Simulation summary

compound & symmetry & system & measured & method & remark & result \\
\hline
tetragonal Ti₄TaW₃Al₂ & P4mm & - & - & AM05 & - & density of states within about 0.2 eV of the Fermi level 0.765 states/eV per atom \\
Y2MgPd9 & P4/mmm & - & - & r²SCAN & - & mean Bader charge (Y) 1.74 e; mean Bader charge (Mg) 1.61 e; mean Bader charge (Pd) -0.56 e \\
monoclinic LaAcFeN₃ & P2₁/m & - & - & r²SCAN shifted to the HSE06 gap & - & refractive index at 589 nm (at 23° from c) 2.98; refractive index at 589 nm (along b) 3.39; refractive index at 589 nm (at 32° from a) 3.56 \\
orthorhombic TeO₂ & Fdd2 & - & - & r²SCAN & signs depend on the cell's orientation & second-harmonic coefficient (d33) 5.42 pm/V; second-harmonic coefficient (d32) 4.01 pm/V; second-harmonic coefficient (d31) 0.83 pm/V \\
orthorhombic HfGaSn & Cmcm & - & - & r²SCAN & - & formation energy -0.34 eV per atom \\
Sr2AgAuO4 & C2/m & - & - & r²SCAN & - & hole mass (along b) 0.41 m_e; hole mass (at 2° from [10−1]) 1.1 m_e; hole mass (at 28° from the normal to the ab plane) 5.4 m_e \\
tetragonal CaHfNbIr₂ & I4̄m2 & - & - & r²SCAN & - & mean interband ε2 from 800 to 2500 nm 29 \\
CeY2Pb7 & Cmmm & - & - & r²SCAN & - & resistivity times mean free path along worst axis 28.1 ×10⁻¹⁶ Ω m²; spin polarisation of current -8 % \\
tetragonal ScTc₄Ge₂ & P4₂/mnm & interstitial He atom & - & r²SCAN & - & change of the cell's net moment with one He atom added 0.00 μB \\
Ca2Fe2CP2 & C2/m & - & - & r²SCAN & - & mean Bader basin volume (Ca) 13.0 Å³; mean Bader basin volume (Fe) 11.8 Å³; mean Bader basin volume (C) 14.6 Å³; mean Bader basin volume (P) 24.1 Å³ \\
Rb2In2(Te4O10)(TeO3)2 & P-1 & on the r2SCAN structure & - & r²SCANh & - & calculated least direct gap 4.30 eV \\
monoclinic Pt₂SnGeO₂ & Pc & (1+1) SL & - & PBEsol & - & formation energy -0.76 eV per atom \\
orthorhombic Dy₂S₃ & Pnma & - & - & r²SCAN & - & distance to the next valence band 0.00 eV \\
TaNb2WC4 & R3m & (11-20) surface, 4.7 Å film & - & PBEsol & - & surface energy 3.34 J/m² \\
trigonal Sc₆AsN₅ & P31m & - & - & HSE06 & - & calculated band gap 2.74 eV \\
cubic Zr₂FeCu & Fm3̄m & - & - & r²SCAN & - & mean Bader charge (Zr) 1.26 e; mean Bader charge (Fe) -1.36 e; mean Bader charge (Cu) -1.16 e \\
Ti4Nb2In3C3 & C2/c & - & - & r²SCAN & - & field gradient Vzz (Nb) 5.38 ×10²¹ V/m²; field gradient's asymmetry (Nb) 0.14; quadrupole coupling size (Nb) 41.7 MHz; highest NQR line (Nb) 6.93 MHz \\
cubic PtFe₁₅ & Pm3̄m & - & - & MACE-MPA-0 (machine-learned potential) & without LO-TO splitting & highest zone-center phonon frequency 266 cm⁻¹ \\
tetragonal NbNi₂B₂ & I4/mmm & - & - & r²SCAN & metallic, and in good metals electrons carry most of the heat & bulk over shear modulus 1.60; longitudinal sound speed 8.07 km/s; transverse sound speed 4.72 km/s; mean sound speed 5.23 km/s; Debye temperature 731 K; minimum lattice thermal conductivity 2.1 W/(m K) \\
geikielite (MgTiO₃) & - & - & highest zone-centre phonon = 714 cm⁻¹ (powder, 293 K, Raman spectroscopy) & LDA & without LO-TO splitting & highest zone-center phonon frequency 718 cm⁻¹ \\
orthorhombic KBBr₄ & Pmn2₁ & - & - & r²SCAN+rVV10 & - & distance to the next valence band 0.00 eV \\
rhombohedral LaIr₃ & R3̄m & - & - & r²SCAN & - & interband ε2 (3 eV) 18; interband ε2 (5 eV) 9.7 \\
CsNa2LiCl4 & Cmcm & - & - & r²SCAN+rVV10 & - & volume 25.2 Å³ per atom \\
TiV2PdN & P4/mmm & - & - & r²SCAN & - & states at the Fermi level 0.39 per eV per atom \\
rhombohedral VTlF₂ & R3̄m & (112̄0) surface plane, d_slab = 4.9 Å & - & r²SCAN+D3(BJ)-ATM & doubtful: it includes the strain energy of another functional's geometry & surface energy 0.79 J/m² \\
2D heterostructure GeH/SnSe₂ & - & - & - & r²SCAN+rVV10 with HSE06 band edges & unreliable, as it has next to no gap; this method failed a lab check: barrier for holes & hole barrier from the lower sheet into the upper -1.06 eV \\
monoclinic SO₃ & P2₁/c & - & - & r²SCAN+rVV10 & - & bulk modulus 17 GPa \\
tetragonal Zn₂SiS₄ & I4̄2m & T/K = 600 & - & r²SCAN & - & cubic forces at classical thermal displacements percent of harmonic 23; four phonon percent of heat carrying phonons scattering 20; tunnelling percent of conductivity 3 \\
Ti5WAl4 & P4/mmm & - & - & r²SCAN & - & net magnetic moment 0.00 μB per atom \\
tetragonal GdAu₂ & I4/mmm & - & - & r²SCAN & metallic, and in good metals electrons carry most of the heat & bulk over shear modulus 3.03; longitudinal sound speed 3.21 km/s; transverse sound speed 1.53 km/s; mean sound speed 1.73 km/s; Debye temperature 185 K; minimum lattice thermal conductivity 0.45 W/(m K) \\
LiCN & Pnma & - & volume = 17.69 Å³/atom (diffraction) & HSE06 & - & volume 17.9 Å³ per atom \\
orthorhombic Y₂RhSi & Amm2 & - & - & r²SCAN & - & lowest optical phonon at the zone centre (negative if imaginary) 99.02 cm⁻¹ \\